{"compound": "triclinic C₁₂H₁₂CdCl₂N₄", "space_group": "P-1", "method": "hybrid DFT (HSE06)", "theoretical band gap [eV]": 4.51}
{"compound": "tetragonal BW₂", "space_group": "I4/mcm", "method": "WC", "theoretical band gap [eV]": 0.00, "lab value": "band gap = 0 eV (a metal, no gap)"}
{"compound": "cubic As₂₇Ga₂₆Zr", "space_group": "F-43m", "method": "hybrid DFT (HSE06)", "theoretical band gap [eV]": 0.00}
{"compound": "Rb2OSeCl4", "space_group": "Cmcm", "method": "hybrid DFT (HSE06)", "theoretical band gap [eV]": 3.99}
{"compound": "trigonal S₄Se₂Ta₃", "space_group": "P3m1", "method": "hybrid DFT (HSE06)", "theoretical band gap [eV]": 0.00}
{"compound": "orthorhombic SbSc₅Te₄", "space_group": "Immm", "method": "r²SCAN+rVV10", "theoretical band gap [eV]": 0.00}
{"compound": "NaHgI", "space_group": "I4/mmm", "method": "hybrid DFT (HSE06)", "theoretical band gap [eV]": 0.00}
{"compound": "tetragonal AuCl₃Cs₃K", "space_group": "P4/mmm", "method": "DFT (PBEsol)", "theoretical band gap [eV]": 2.99}
{"compound": "Sr2GaO3Cl", "space_group": "P4/nmm", "method": "hybrid DFT (HSE06)", "theoretical band gap [eV]": 4.15}
{"compound": "Ti2GeO6", "space_group": "I41/amd", "method": "DFT (r2SCAN)", "theoretical band gap [eV]": 2.57}
{"compound": "tetragonal Fe₆SbSi", "space_group": "P4/mmm", "method": "DFT (r2SCAN)", "remark": "doubtful: it relaxed to a cell whose proportions differ from the given one's by over 8%", "theoretical band gap [eV]": 0.00}
{"compound": "triclinic C₉H₈BrN₃O", "space_group": "P-1", "method": "hybrid DFT (HSE06)", "theoretical band gap [eV]": 4.18}
{"compound": "Mg4SiS6", "space_group": "Cc", "method": "hybrid DFT (HSE06)", "theoretical band gap [eV]": 3.81}
{"compound": "rhombohedral PbSn", "space_group": "R-3m", "system": "-1% [1-100] uniaxial strain", "method": "SOGGA", "theoretical band gap [eV]": 0.00}
{"compound": "orthorhombic HS₂Sb", "space_group": "Pnma", "method": "hybrid DFT (HSE06)", "theoretical band gap [eV]": 2.41}
{"compound": "InSH", "space_group": "Pm", "system": "+2% uniaxial strain along [001]", "method": "r²SCAN+D3(BJ)", "theoretical band gap [eV]": 2.04}
{"compound": "Rb6OTe2", "space_group": "P-3m1", "method": "r²SCAN+rVV10", "theoretical band gap [eV]": 1.83}
{"compound": "orthorhombic O₃Sr", "space_group": "Aea2", "method": "hybrid DFT (HSE06)", "theoretical band gap [eV]": 4.48}
{"compound": "orthorhombic B₄Os₃Sc", "space_group": "Cmcm", "method": "DFT (r2SCAN)", "theoretical band gap [eV]": 0.00}
{"compound": "BaLaCuTeSe2", "space_group": "Cmcm", "method": "hybrid DFT (HSE06)", "theoretical band gap [eV]": 1.68}
{"compound": "orthorhombic As₃Ge₃K", "space_group": "Pnma", "method": "hybrid DFT (HSE06)", "theoretical band gap [eV]": 1.16}
{"compound": "Mg2BeZn2Te5", "space_group": "I-4m2", "method": "hybrid DFT (HSE06)", "theoretical band gap [eV]": 2.75}
{"compound": "rhombohedral B₂NaO₆Ta", "space_group": "R-3", "method": "hybrid DFT (HSE06)", "theoretical band gap [eV]": 5.69}
{"compound": "tetragonal BaFMgP", "space_group": "P4/nmm", "method": "N12-SX", "theoretical band gap [eV]": 2.32}
{"compound": "Tl2Sc2PaS6", "space_group": "C2/m", "method": "hybrid DFT (HSE06)", "theoretical band gap [eV]": 1.68}
{"compound": "rhombohedral Ba₂FN", "space_group": "R-3m", "system": "external pressure of 4 GPa", "method": "rev-vdW-DF2", "theoretical band gap [eV]": 0.77}
{"compound": "orthorhombic B₃In₄P₇", "space_group": "Imm2", "method": "r²SCAN+rVV10", "theoretical band gap [eV]": 0.60}
{"compound": "rhombohedral CdCs₂K₄P₂Te", "space_group": "R-3m", "method": "hybrid DFT (HSE06)", "theoretical band gap [eV]": 1.61}
{"compound": "rhombohedral Ba₂BrCuO₂", "space_group": "R-3m", "method": "hybrid DFT (HSE06)", "theoretical band gap [eV]": 3.82}
{"compound": "monoclinic BiCaLaO₆Sr", "space_group": "Pc", "method": "hybrid DFT (HSE06)", "theoretical band gap [eV]": 3.91}
{"compound": "Cs4Pa3Si4O17", "space_group": "C2/m", "method": "hybrid DFT (HSE06)", "theoretical band gap [eV]": 0.21}
{"compound": "tetragonal CrO₄Tb", "space_group": "I4₁/a", "method": "hybrid DFT (HSE06)", "remark": "4f levels left out", "theoretical band gap [eV]": 2.15}